First-principles data

HISS gives CuTe2S (Cm) a theoretical band gap of 0.00 eV.

PBEsol gives W substituting for Ti (14-fold site) in orthorhombic Ti₃NbMn₄ (Pmmm) (1/12 substitution) a substitution energy of -0.01 eV.

r2SCAN predicts that rhombohedral Nb₂Ni₃Si (R-3m) has a Curie temperature of 395 K, a mean field temperature of 499 K, a Curie Weiss temperature of 489 K and a magnon bandwidth of 671 meV.

r2SCAN gives hexagonal UNiGa (P-62m) a reflectance (450 nm) of 53 %, a reflectance (550 nm) of 55 %, a reflectance (633 nm) of 58 % and a reflectance (650 nm) of 57 %.

r2SCAN+U predicts that triclinic Co₃W(PO₄)₆ (P1) has a states at the Fermi level per eV per atom of its element (Co 3d) of 0.11, a states at the Fermi level per eV per atom of its element (W 5d) of 0.009, a states at the Fermi level per eV per atom of its element (P 3p) of 0.004 and a states at the Fermi level per eV per atom of its element (O 2p) of 0.24.

GW (G0W0 from HSE06) predicts that cubic MgRh₂S₄ (Fd-3m) has a theoretical smallest direct gap of 2.116 eV.

HSE06 predicts that LiAgNpBr6 (P-31c) has a theoretical least direct gap of 2.61 eV.

r2SCAN predicts that cubic Cu₂ZrIn(1 1 1) (Fm-3m) (Cu-terminated, with Zr beneath and, on the other side, In-terminated, with Cu beneath) has a mean surface energy of 1.71 J/m² and a mean tensile surface stress averaged over directions of 2.2 N/m.

HSE06 predicts that rhombohedral La₂MnFeO₆ (R-3) has a largest spin moment on one atom of 3.524 μB.

r2SCAN gives KY2CuS4 (Cmcm) (at 600 K) a cubic forces at classical thermal displacements percent of harmonic of 29, a four phonon percent of heat carrying phonons scattering of 21 and a tunnelling percent of conductivity of 15.

LDA gives tetragonal Ta₂Si (I4/mcm) (+2.4% [100] uniaxial strain, lateral dimensions fixed) a theoretical band gap of 0.00 eV. When unstrained Ta2Si (I4/mcm) is measured, the band gap is 0 eV (metallic, no gap).

r2SCAN+rVV10 gives YAuSnSeS2 (Cmcm) an electrons per atom (filled shells, Y 4d) of 1.7, an electrons per atom (filled shells, Au 5d) of 9.5, a band centre from the valence band top (filled shells, Au 5d) of -4.51 eV, an electrons per atom (filled shells, Sn 5s) of 1.9, a band centre from the valence band top (filled shells, Sn 5s) of -6.31 eV and an electrons per atom (filled shells, Sn 5p) of 1.7.

r2SCAN+rVV10 gives Ag (111) on top of Mo₂C (111) a work of separation of 2.37 J/m², a work of adhesion (at most twice the metal's surface energy) of 2.37 J/m², a contact angle of 24 degrees and a spacing of 1.68 Å.

PBEsol gives tetragonal AuIn (I4₁/amd) a density of states within about 0.2 eV of the Fermi level of 0.400 states/eV per atom.

r2SCAN with HSE06 band edges gives CaSi on Ge(110) an electron barrier of 0.58 eV and a hole barrier of 0.08 eV.

r2SCAN+U gives Ba3CoSb2O9 (P63/mmc) a volume of 14.4 Å³/atom. Experimentally, it has a volume of 14.29 Å³/atom (diffraction).

r2SCAN shifted to the HSE06 gap gives AcHgH2F8 (P-1) a refractive index at 589 nm (at 56° from b) of 1.77, a refractive index at 589 nm (at 28° from c) of 2.00 and a refractive index at 589 nm (at 27° from a) of 2.29.

r2SCAN+U+rVV10 predicts that monoclinic Ca₅Mn₃Cl₁₆ (Cm) has a nearest neighbours (Mn–Cl) of 2.53 Å and a nearest neighbours (Ca–Cl) of 2.69 Å.

r2SCAN+rVV10 gives monoclinic La₄SiTeSe₂ (P2/m) a mean Bader basin volume (La) of 23.9 Å³, a mean Bader basin volume (Si) of 36.7 Å³, a mean Bader basin volume (Te) of 40.4 Å³ and a mean Bader basin volume (Se) of 34.5 Å³.

r2SCAN gives hexagonal CaPd₃In₂ (P6₃/mmc) a vibrational free energy (50 K) of 22 meV/atom, a vibrational free energy (100 K) of 16 meV/atom, a vibrational free energy (200 K) of -9 meV/atom, a vibrational free energy (298 K) of -45 meV/atom, a vibrational free energy (600 K) of -201 meV/atom and a vibrational free energy (1000 K) of -468 meV/atom.

r2SCAN predicts that hexagonal Sr₃MnN₃ (P6₃/m) has a mean phonon frequency (Sr) of 123 cm-1, a mean phonon frequency (Mn) of 274 cm-1 and a mean phonon frequency (N) of 373 cm-1.

r2SCAN gives orthorhombic BaF₃ (Pmmn) an energy above hull of 13 meV/atom, a cohesive energy of 4.31 eV/atom and a density of 4.84 g/cm³.

r2SCAN gives orthorhombic YAgGa₂ (Cmcm) a reflectance (450 nm) of 52 %, a reflectance (550 nm) of 57 %, a reflectance (633 nm) of 56 % and a reflectance (650 nm) of 57 %.

r2SCAN+U gives monoclinic Ca₄VF₁₀ (C2/m) a field gradient Vzz (V) of -2.20 ×10²¹ V/m², a field gradient's asymmetry (V) of 0.11, a quadrupole coupling size (V) of 2.76 MHz and a highest NQR line (V) of 0.591 MHz.

HSE06 gives monoclinic Pb₃O₂Br₂ (C2/m) a theoretical band gap of 2.34 eV.

r2SCAN gives monoclinic Nb₂Se (C2/m) a bulk modulus of 128 GPa.

PBEsol, with HSE06's band energies predicts that trigonal SrZn₂As₂ (P-3m1) has an acoustic phonons' share of the electrons' resistance, to the nearest 5% of 10 %, a momentum relaxation time of electrons of 34 fs, an electron mobility from full matrix elements, along the best axis of 490 cm²/(V s), a size of the Seebeck coefficient with 10¹⁸ electrons per cm³, by that model of 380 μV/K, an electrons' density-of-states mass on HSE06's bands of 0.54 mₑ and an electron mobility in the basal plane, where the crystal is tetragonal, trigonal or hexagonal of 490 cm²/(V s).

DD-RSH-CAM predicts that H vacancy in KB21H18 (C2) (site 4c at 0.24 0.78 0.23) has a transition level above valence band (+1/0) of 3.85 eV, a transition level below conduction band (+1/0) of 3.15 eV, a transition level above valence band (0/-1) of 4.82 eV and a transition level below conduction band (0/-1) of 2.18 eV.

r2SCAN gives double perovskite Sr₂LuRuO₆ a depth of absorption at 30.4 nm by TDDFT of 10.8 nm, a depth of absorption at 58.4 nm by TDDFT of 10.7 nm, a reflectance at 30.4 nm by TDDFT of 2.81 % and a reflectance at 58.4 nm by TDDFT of 4.34 %.

r2SCAN+U predicts that trigonal LaNiIrO₆ (P312) has an electrons per atom (filled shells, La 5d) of 1.0, a band centre from the valence band top (filled shells, La 5d) of -3.50 eV, an electrons per atom (filled shells, La 4f) of 0.2, a band centre from the valence band top (filled shells, La 4f) of -2.28 eV, an electrons per atom (filled shells, Ni 3d) of 8.0 and a band centre from the valence band top (filled shells, Ni 3d) of -3.41 eV.

r2SCAN gives tetragonal Ta₂MoPt (P4/mmm) a permittivity at 633 nm (ε1) of 12 and a permittivity at 633 nm (ε2) of 48.

r2SCAN gives Ti2N2O (I4/mmm) (remark: doubtful: two programs disagree under PBEsol) a mean linear thermal expansion coefficient at 300 K of 1.581 10⁻⁶/K and a mean Grüneisen parameter at 300 K of 0.416.